First-principles data

Na$_{3}$Pb$_{2}$NpSe$_{6}$ in No. 12
functional: r2SCAN+rVV10
volume: 26 Å³ per atom

La$_{2}$Pd$_{3}$Au$_{4}$ in No. 69, (100) biaxial strain, ε = -1%
functional: DFT (PBEsol)
volume: 19 Å³ per atom

Mg$_{2}$CdO$_{3}$ in No. 131
functional: PET-MAD-S 1.6 (machine-learned potential)
volume: 16 Å³ per atom

AuGeN in No. 11
functional: r2SCAN meta-GGA
volume: 15 Å³ per atom

Li12CH16 in I-43m
functional: r2SCAN meta-GGA
volume: 9 Å³ per atom

BaNiCl6 in R-3m
functional: HSE06 hybrid DFT
volume: 26 Å³ per atom

CsPaSe3 in Pm-3m
functional: r2SCAN+rVV10
volume: 33 Å³ per atom

FeCo$_{2}$Ni$_{9}$ in No. 123, under 2 GPa pressure
functional: DFT (PBEsol)
volume: 10 Å³ per atom

ZnTlAlSe$_{2}$STe in No. 1
functional: HSE06 hybrid DFT
volume: 27 Å³ per atom

Mn$_{2}$RhPb$_{3}$ in No. 65
functional: r2SCAN meta-GGA
volume: 22 Å³ per atom

La3PtO7 in Cmcm
functional: r2SCAN meta-GGA
volume: 15 Å³ per atom

PbSn3Se2S2 in Cmmm
functional: DFT-LDA
volume: 25 Å³ per atom

C2H6O2N4 in P21/c
functional: r2SCAN+rVV10
volume: 8 Å³ per atom
observed: volume 8.54 Å³/atom (296 K, diffraction)

RuN$_{2}$ (ruthenium dinitride) in No. 58, +4.5% strain applied along the [001] axis
functional: r2SCAN meta-GGA
volume: 9 Å³ per atom

MoS$_{3}$ (molybdenum(VI) sulfide) in No. 113
functional: DFT (PBEsol)
volume: 25 Å³ per atom

YBiO$_{3}$ in No. 148
functional: r2SCAN meta-GGA
volume: 15 Å³ per atom

NaGe$_{3}$P$_{3}$ in No. 83
functional: r2SCAN+rVV10
volume: 26 Å³ per atom
observed: NaGe3P3 (Pmc21): volume 22.51 Å³/atom (93 K, diffraction)

KFeF3 in Cmmm
functional: r2SCAN+U
volume: 14 Å³ per atom
observed: KFeF3 (Pm-3m): volume 13.98 Å³/atom (diffraction)

Hf$_{4}$ZnGa in No. 97
functional: DFT (PBEsol)
volume: 19 Å³ per atom

PtPd$_{3}$Ga$_{4}$ in No. 146
functional: vdW-DF3-opt2
volume: 15 Å³ per atom

Ba$_{3}$Sn$_{2}$ in No. 127
functional: r2SCAN meta-GGA
volume: 43 Å³ per atom

ThAgIn in P63/mmc
functional: r2SCAN meta-GGA
volume: 25 Å³ per atom

C$_{5}$H$_{7}$N$_{11}$O$_{6}$ in No. 2, under 3 GPa pressure
functional: rVV10
volume: 9 Å³ per atom
observed: C5H7N11O6 (P-1) at ambient pressure: volume 9.97 Å³/atom (150 K, diffraction)

rock-salt CaO in Fm-3m, -1.6% uniaxial strain along [110]
functional: PET-OMat-S (machine-learned potential)
volume: 14 Å³ per atom
observed: unstrained CaO (Fm-3m): volume 13.91 Å³/atom (diffraction)